Simulation summary

r²SCAN+D4 run on PtV₂S₇ [C2/m] finished: computed band gap = 0.00 eV
r2SCAN run on SrAu₂Ga₂ [P4/nmm], at 1 GPa finished: unit-cell edge length a = 4.493 angstrom, cell parameter along the c axis = 10.46 angstrom, density = 9.769 g/cm³, mean nearest-neighbour (NN) spacing = 2.753 angstrom, shortest center-to-vertex distance in the Au coordination polyhedron = 2.560 angstrom, d_max from Au to its first coordination shell = 2.620 angstrom
PBEsol run on HfW3C4 [C2/m], (010) surface, 4.7 Å film finished: N(E) within ~0.2 eV of E_F = 0.584 states/eV per atom
r2SCAN run on Pd₂BiSb [Pbcm] finished: ε_2^inter(0.5 eV) = 78, ε_2^inter(0.75 eV) = 61, ε_2^inter(1 eV) = 47, ε_2^inter(1.25 eV) = 36, ε_2^inter(1.5 eV) = 25, ε_2^inter(2 eV) = 13
HSE06 run on Zr₃IrN [Cmcm], neutral N monovacancy (VN), 30-atom cell finished: N(E) within ~0.4 eV of E_F = 0.479 states/eV per atom
r²SCAN+U+rVV10 run on BiFe₂I₈ [Cm] finished: largest on-site spin moment (sphere-integrated) = 3.80 Bohr magnetons
r2SCAN run on Sc3NiIr2Sn3 [P-62m], 193Ir Mössbauer spectrum finished: isomer shift (IS) at the Ir site relative to Ir metal = 0.44 mm/s
r2SCAN run on BaAu4 [I4/mmm] finished: free-carrier plasma energy without interband screening = 3.91 eV, smallest eigenvalue of the unscreened plasma frequency tensor = 2.33 eV, plasmonic quality factor −ε_1/ε_2 at 633 nm = 0.54, solar absorptance α_s (opaque) = 44 %, visible light transmittance of a 10 nm film = 42 %, hyperbolic window width = 0.19 eV
r²SCAN+rVV10 run on amorphous Si₀.₄₇B₀.₂₉Al₀.₁₆Ge₀.₀₈O₁.₇₈ (remark: a learned potential made the glass) finished: average Z*(Al) = 2.71 e, average Z*(B) = 2.21 e, average Z*(Ge) = 3.15 e, average Z*(O) = -1.59 e, average Z*(Si) = 3.20 e
SOGGA11 run on Sr₂ZnGa₄Ge₃ [P-4m2], neutral Ge-on-Ga antisite (GeGa) (site 3 of 3), 30-atom cell, from the pure elements (remark: doubtful: it includes the strain energy of another functional's geometry) finished: formation energy E_f = 0.15 eV
PBEsol run on Pb₄SnSe₂Te₃ [Imm2] finished: volume = 31.0 Å^3/atom
PBEsol run on GaB₂N₂P [I-4m2], -0.5% biaxial strain in the (110) plane finished: volume = 9.5 Å^3/atom
r²SCAN+rVV10 run on AuAlSe2 [P42/m], at 600 K finished: phonon thermal conductivity along the a axis = 0.70 W m-1 K-1, κ_L,b = 0.70 W m-1 K-1, phonon thermal conductivity parallel to c = 2.1 W m-1 K-1
HSE06 run on matlockite-type neodymium oxide chloride, valence-band holes finished: peak thermoelectric power factor per relaxation time at 300 K = 38 ×10¹⁰ W/(m K² s), peak thermoelectric power factor per relaxation time at 600 K = 62 ×10¹⁰ W/(m K² s), peak thermoelectric power factor per relaxation time at 900 K = 73 ×10¹⁰ W/(m K² s)
r²SCAN+U run on Bi₂FeGaO₆ [P2₁/c] finished: average partial charge on bismuth by Bader partitioning = 1.97 e, average partial charge on iron by Bader partitioning = 1.91 e, average partial charge on gallium by Bader partitioning = 1.99 e, average partial charge on oxygen by Bader partitioning = -1.31 e
HSE06 run on Ir4Co [R-3m] finished: computed band gap = 0.00 eV
r²SCAN+U run on Mn₂GeO₄ (manganese(II) orthogermanate) [Pnma], (110) face, 2 O termination above GeO finished: onset of empty surface states below the bulk CB edge = 0.61 eV, mean in-plane tensile surface stress = 2.6 N/m
r²SCAN with HSE06 band edges run on film of ZrPd₃ on germanium(111) (remark: this method failed its lab check) finished: Schottky barrier Φ_n = 0.69 eV, Schottky barrier Φ_p = -0.04 eV
r2SCAN run on amorphous In0.8Hf0.2O1.6 on 4H-SiC (remark: a learned potential made the glass) finished: insulator density = 7.111 g/cm³, relative permittivity of the insulating film at optical frequencies = 4.251
r2SCAN run on PdGe (palladium monogermanide) [P6₃/mmc] finished: volume = 16.8 Å^3/atom; vs measured: PdGe (Pnma): volume 15.75 Å³/atom (diffraction)
r2SCAN run on Sc₃HfB₆ [Amm2] finished: volume = 11.2 Å^3/atom
r2SCAN run on YMg₅Rh₂ [Immm] finished: colour parameter L* = 84, a* = 0.00, yellowness (b*) = 9, chroma in the CIE L*a*b* colour space = 9
r²SCAN+rVV10 run on C₁₇H₈Br₂O₃ [C2/c] finished: average QTAIM atomic volume of C = 10.2 Å³, average QTAIM atomic volume of H = 6.1 Å³, average QTAIM atomic volume of O = 15.3 Å³, average QTAIM atomic volume of Br = 34.6 Å³
r2SCAN run on Au (gold), dilute Al dopant (remark: it replaces Au) finished: solution enthalpy referenced to the pure solute element = -0.78 eV, solution enthalpy at the solid solubility limit = 0.28 eV, volume difference relative to the pure host = -2.8 Å³ per solute atom, strongest solute–vacancy binding energy among neighboring sites = 0.07 eV
PBEsol ΔSCF, scaled to measurement run on CaY2Be2P4ON10 [P4bm] finished: predicted lowest Ce³⁺ 4f → 5d excitation energy = 3.44 eV
r2SCAN run on CaNb₂O₃(PO₄)₂ [C2/c] finished: C11 = 265 GPa, C12 = 55.0 GPa, C13 = 65.3 GPa, C22 = 140 GPa, C23 = 44.8 GPa, C33 = 162 GPa
HSE06 run on Sr₂MoO₄ [Pbca] finished: computed smallest valence-to-conduction band separation at the same k-point = 1.45 eV
r2SCAN run on Bi₄V₂O₁₁ [P2₁] finished: formation energy from the elements = -1.83 eV/atom
PBEsol run on SrCo2Sn2 [I4/mmm] finished: lowest ω_opt(Γ) (< 0 if imaginary) = 82.45 cm-1
r2SCAN run on Na5LiCl6 [C2/m] finished: volume = 21.2 Å^3/atom
r²SCAN+rVV10 run on RbCu2ZrCl8 [P-1] finished: hole effective mass m_h* at 2° from [001] = 11 m_e, hole effective mass at 6° from the normal to the bc plane = 27 m_e
HSE06 run on wurtzite GaN [P63mc], Al on Ga's site next to interstitial Li (remark: shallow levels aren't counted) finished: sole stable charge state q = 1 e